[PBEsol] CoNi5Cu4 [P4/mmm] (remark: doubtful): spin polarization around the Fermi energy = -32.78 %
[r2SCAN] La2Be2GeSi [P-6m2]: maximum magnetic moment on an individual atom = 0.16 Bohr magnetons, magnetization = 0.11 T, Fermi-level spin polarization magnitude = 30 %
[PET-MAD-S 1.6 (machine-learned potential)] BaLaCl5 [C2/c]: volume per atom = 28 Å^3/atom
[r2SCAN] Cu5Ge2 [Cmcm]: ε_2 at 3 eV excluding the intraband (Drude) term = 9.7, ε_2 at 5 eV excluding the intraband (Drude) term = 7.7
[r2SCAN] Rb2Zn2OSe2 [C2/m], +2% uniaxial strain along [100]: volume per atom = 24 Å^3/atom
[r2SCAN] MnPt6In [P4/mmm]: ρλ along the worst axis = 9.44 ×10⁻¹⁶ Ω m², current spin polarization = 19 %
[r2SCAN with HSE06 band edges] a-ZrO2 with a crystalline W3ZrC4 metal gate, interfacial oxygen 7 nm⁻² (remark: a learned potential made the glass; doubtful): barrier height Φ_Bp = 3.842 eV
[r2SCAN] mawsonite Cu6Fe2SnS8: rate of change of the band gap with pressure = 2.9 meV/GPa, calculated ∂E_g/∂(ln V) = -0.22 eV, calculated change in the smallest direct energy gap per unit volumetric strain = -0.46 eV, d ln μ/d ln V of the magnetic moment μ = 0.54, bulk modulus of elasticity = 76.5 GPa
[r2SCAN] Ta2Nb2CN [P3m1], +2% biaxial strain in the (11-20) plane: lowest zone-centre optic mode frequency (negative when imaginary) = 65.15 cm-1
[r2SCAN] WRuIr2 [Cmcm]: ε_2 at 3 eV excluding the intraband (Drude) term = 38, ε_2 at 5 eV excluding the intraband (Drude) term = 15
[r2SCAN+rVV10] C8H4Cu2IN5 [C2/c]: ΔE_f = 0.1 eV atom⁻¹
[r2SCAN] Ca2VN3 [C2/c], at 300 K: ω at 50% κ_ph accumulation = 77 cm-1, ω at 90% κ_ph accumulation = 281 cm-1
[r2SCAN] TiIr4Zn2Ge [P4/mmm]: ρλ along the worst axis = 37.6 ×10⁻¹⁶ Ω m²
[HSE06] Hf3ZrO8 [P-1], interstitial Hf: trap level E_t − E_v (4+/3+) = 3.33 eV, trap depth E_c − E_t (4+/3+) = 2.18 eV, trap level E_t − E_v (3+/2+) = 3.93 eV, trap depth E_c − E_t (3+/2+) = 1.58 eV, trap level E_t − E_v (2+/+) = 4.26 eV, trap depth E_c − E_t (2+/+) = 1.26 eV
[r2SCAN] ScRhZn11 [C2/m]: ε_2 at 0.5 eV excluding the intraband (Drude) term = 121, ε_2 at 0.75 eV excluding the intraband (Drude) term = 66, ε_2 at 1 eV excluding the intraband (Drude) term = 45, ε_2 at 1.25 eV excluding the intraband (Drude) term = 35, ε_2 at 1.5 eV excluding the intraband (Drude) term = 27, ε_2 at 2 eV excluding the intraband (Drude) term = 17
[r2SCAN] NbPd6Te [P4/mmm]: ρλ along the worst axis = 16.7 ×10⁻¹⁶ Ω m²
[r2SCAN] HfTi2Ga4 [I4/mmm]: DOS(E_F) (with SOC) = 0.61 per eV per atom
[r2SCAN] Y6BiP2S3 [C2/m]: DOS at the Fermi level = 0.33 per eV per atom
[r2SCAN] TaNi4Cu [F-43m]: ħω_p = 3.12 eV, root mean square (RMS) electron velocity on the Fermi surface = 2.66 ×10⁵ m/s, ρ_0λ product = 14.3 ×10⁻¹⁶ Ω m²
[PBEsol] LuSbS [I4/mmm]: lowest zone-centre optic mode frequency (negative when imaginary) = 34.84 cm-1
[r2SCAN+rVV10] C12H8MoN2O4Zn [P21/m]: m_e* = 5.20 m0
[r2SCAN] MgPdAs [P4/nmm]: bulk modulus B = 90 GPa
[PBEsol] GeZr2C3 [P3m1]: lowest zone-centre optic mode frequency (negative when imaginary) = 37.98 cm-1
[r2SCAN+SOC] Cu3PSe3S [Cm], p-type carriers (remark: The undoped crystal's own electrons and holes change the coefficient by 10 μV/K or more up to 10¹⁹ per cm³ at 600 K and up to 10²⁰ at 900 K, and the second set's often at heavier doping and lower temperature too. Those values, of which some even have their sign reversed, hang on the gap, and on giving electrons and holes the same relaxation time. r2SCAN usually makes a gap too narrow. HSE06 gives these bands a gap of 1.10 eV): absolute Seebeck coefficient S(T = 900 K) at doping level N = 1e+18 cm⁻³ = -3 μV/K, absolute Seebeck coefficient S(T = 900 K) at doping level N = 1e+19 cm⁻³ = 166 μV/K, absolute Seebeck coefficient S(T = 900 K) at doping level N = 1e+20 cm⁻³ = 344 μV/K, absolute Seebeck coefficient S(T = 900 K) at doping level N = 1e+21 cm⁻³ = 184 μV/K
[r2SCAN+rVV10] MnGaAlSe4 [I-4], at 300 K: κ_L = 6.2 W/(m K), lattice thermal conductivity κ_l in the absence of isotopic disorder = 6.3 W/(m K), lattice thermal conductivity at a grain size of 100 nm = 3.3 W/(m K), thermal diffusivity α (lattice only) = 4.0 mm²/s, volumetric heat capacity at constant volume = 1.55 MJ/(m³ K), heat-capacity-weighted anharmonic phonon linewidth as a percentage of frequency = 0.82
[r2SCAN] Zr3SiB5 [P-62m]: shear modulus G = 177 GPa, E-modulus = 418 GPa
[r2SCAN] MgAu2F8 [P21/c], at 300 K: median heat-carrier speed in the most thermally conductive direction = 1.3 km/s, median phonon scattering time for heat-carrying modes in the direction of best heat conduction = 7.2 ps
[vdW-DF2] W4STe7 [P3m1], As substituting for Te (As_Te) (site 1 of 7), 1 in 28 (remark: doubtful: it includes the strain energy of another functional's geometry): substitution energy E_sub = 0.5 eV
[r2SCAN+SOC] tetragonal ZrOS [P4/nmm]: intrinsic Seebeck coefficient at 600 K = -214 μV/K, intrinsic Seebeck coefficient at 900 K = -156 μV/K
[r2SCAN+rVV10] C3H3NOS2 [P21/c]: volume per atom = 13 Å^3/atom [experiment: volume 13.11 Å³/atom (173 K, diffraction)]
[r2SCAN+rVV10] Ba3Pb2Cl10 [R-3m]: splitting of the top two valence bands = 0.20 eV
[r2SCAN+rVV10] Hg2InBr [Cmcm]: Hg 5d projected DOS at the Fermi level (states/eV per Hg atom) = 0.002, In 5s projected DOS at the Fermi level (states/eV per In atom) = 0.011, In 5p projected DOS at the Fermi level (states/eV per In atom) = 0.074, Br 4p projected DOS at the Fermi level (states/eV per Br atom) = 0.018